DFT results

* monoclinic Ta4NiBeH3 in No. 5, element: H: a learned potential, harmonic, on a structure that the potential relaxed and DFT didn't upper-to-lower edge frequency ratio of the lowest phonon band gap (machine-learning potential, 1 if no gap) 1.05, E_ZP (ML potential) 102.2 meV per atom, vibrational entropy at 298 K by a learned potential 192.6 J/(mol K), MLIP-predicted mean hydrogen phonon frequency 1246 cm-1, MLIP-predicted per-axis RMS thermal displacement of H atoms at 298 K 0.126 Å
* Ni3B in Pnma: PBEsol, quasi-harmonic to first order, at constant pressure, with the electrons' part, if any constant-pressure heat capacity at 300 K calculated with PBEsol 86.8 J/(mol K); vs experiment: heat capacity 89.6 J/(mol K) (298 K)
* rock-salt CaO in Fm-3m: PET-OMAD-S (machine-learned potential) directionally averaged linear coefficient of thermal expansion (CTE) at 300 K 11.97 ppm/K, Grüneisen constant γ at 300 K 1.519, C_p(300 K) 43.10 J/(mol K), entropy S at T = 298.15 K 41.26 J/(mol K); vs experiment: linear thermal expansion coefficient 13.8 10⁻⁶/K (cubic, 293 to 1273 K), Grüneisen parameter 1.19 (lime, 298 K), heat capacity 42.1 J/(mol K) (B1, 298.15 K), standard entropy 40 J/(mol K) (rock-salt, 298 K)
* monoclinic Mg3B5H21 in No. 9: a learned potential, harmonic, at constant volume, on a structure that the potential relaxed and DFT didn't lattice specific heat C_v at 298 K (harmonic phonons, ML potential) 290 J/(mol K)
* CdHgS2 in P-4m2: DFT (PBEsol) Grüneisen constant γ at 300 K 0.374, C_p(300 K) 93.32 J/(mol K), entropy S at T = 298.15 K 159.68 J/(mol K)
* alpha-aluminum trihydride (AlH3), at 4.5 GPa: DFT (LDA) entropy S at T = 298.15 K 29.060 J/(mol K); vs experiment: AlH3 (R-3c) at ambient pressure: standard entropy 30 J/(mol K) (single crystal, 298 K)
* rhombohedral CsCu2SCl in No. 166, element: Cu: PBEsol, harmonic edge ratio ν_high/ν_low of the lowest-frequency vibrational band gap calculated with PBEsol (1 if no gap opens) 1.63, PBEsol zero-point energy 27.6 meV per atom, S_vib (298 K, PBEsol) 218.0 J/(mol K), harmonic lattice specific heat at 298 K computed with the PBEsol functional 116.5 J/(mol K), PBEsol copper phonon band center 136 cm-1
* cubic metallic silver (Ag) in No. 225: DFT (PBEsol) directionally averaged linear coefficient of thermal expansion (CTE) at 300 K 16.49 ppm/K, Grüneisen constant γ at 300 K 2.444, C_p(300 K) 25.30 J/(mol K), entropy S at T = 298.15 K 41.16 J/(mol K); vs experiment: linear thermal expansion coefficient 19.2 10⁻⁶/K (298 K), Grüneisen parameter 2.4 (close-packed), heat capacity 25.3 J/(mol K) (fcc, 293 K), standard entropy 42.55 J/(mol K) (native silver, 298 K)
* AgAl in P-3m1: PET-OMAD-S (machine-learned potential) wavenumber of the lowest-lying optical phonon at the Brillouin zone centre (negative if imaginary) 49.50 cm-1, directionally averaged linear coefficient of thermal expansion (CTE) at 300 K 23.56 ppm/K, linear thermal expansion coefficient perpendicular to the c axis at 300 K 38.90 ppm/K, linear expansion coefficient α_∥c at 300 K -7.132 ppm/K, Grüneisen constant γ at 300 K 2.907, C_p(300 K) 50.04 J/(mol K)
* rhombohedral Ca2ScAsO6 in No. 148: r2SCAN, harmonic, at constant volume r2SCAN harmonic phonon heat capacity at 298 K 190 J/(mol K)
* matlockite-type SrFCl in No. 129: DFT (PBEsol) entropy S at T = 298.15 K 95.79 J/(mol K)
* B2 BePd in No. 221: PET-OMAD-S (machine-learned potential) directionally averaged linear coefficient of thermal expansion (CTE) at 300 K 11.78 ppm/K, Grüneisen constant γ at 300 K 1.912, C_p(300 K) 43.40 J/(mol K), entropy S at T = 298.15 K 48.42 J/(mol K)
* zircon-type lutetium(III) phosphate (LuPO4): PBEsol, quasi-harmonic to first order, at constant pressure constant-pressure heat capacity at 300 K calculated with PBEsol 101.4 J/(mol K); vs experiment: heat capacity 99.72 J/(mol K) (298.15 K, fit to adiabatic and drop calorimetry)
* cubic Li2RhAl in No. 216: PET-OMAD-S (machine-learned potential) wavenumber of the lowest-lying optical phonon at the Brillouin zone centre (negative if imaginary) 234.5 cm-1, directionally averaged linear coefficient of thermal expansion (CTE) at 300 K 13.60 ppm/K, Grüneisen constant γ at 300 K 1.291, C_p(300 K) 85.44 J/(mol K), entropy S at T = 298.15 K 91.92 J/(mol K)
* Al3Ag in P4/mmm: DFT (PBEsol) wavenumber of the lowest-lying optical phonon at the Brillouin zone centre (negative if imaginary) 76.78 cm-1, directionally averaged linear coefficient of thermal expansion (CTE) at 300 K 18.98 ppm/K, linear thermal expansion coefficient perpendicular to the c axis at 300 K 19.81 ppm/K, linear expansion coefficient α_∥c at 300 K 17.33 ppm/K, Grüneisen constant γ at 300 K 2.207, C_p(300 K) 97.40 J/(mol K)
* B2 LuZn: PET-OMAD-S (machine-learned potential) directionally averaged linear coefficient of thermal expansion (CTE) at 300 K 13.86 ppm/K, Grüneisen constant γ at 300 K 1.519, C_p(300 K) 49.70 J/(mol K), entropy S at T = 298.15 K 89.10 J/(mol K)